DFT results

At the HSE06 hybrid DFT level, defect chalcopyrite Ga$_{2}$HgS$_{4}$ (space group I-4) shows a ΔH$_{f}$ of -0.67 eV per atom.
In experiments on SnCl2 (Pnma), the formation enthalpy is -325.1 kJ/mol (298 K, tabulated standard enthalpy of formation). At the rev-vdW-DF2 level, cotunnite-type SnCl$_{2}$ shows a ΔH$_{f}$ of -1.19 eV per atom.
In experiments on MnO2 (phase not stated), the bulk modulus is 340 GPa (polycrystal, adiabatic, Birch-Murnaghan fit, initial density 4.31 g/cm3, shock-wave Hugoniot). According to r2SCAN+U, MnO2 (space group P-31m) has a bulk modulus B of 239 GPa.
According to DFT-LDA, ordered CsNbI$_{1.5}$Br$_{1.5}$ (space group Amm2) ((001) biaxial strain, ε = +0.5%) has an a of 5.779 angstrom, a lattice constant b of 8.027 angstrom, a c lattice constant of 14.02 angstrom, a crystallographic density D$_{x}$ of 5.476 g/cm3, a mean nearest-neighbour (NN) spacing of 2.869 angstrom and a distance from bromine to the closest atom in its first coordination shell of 2.669 angstrom.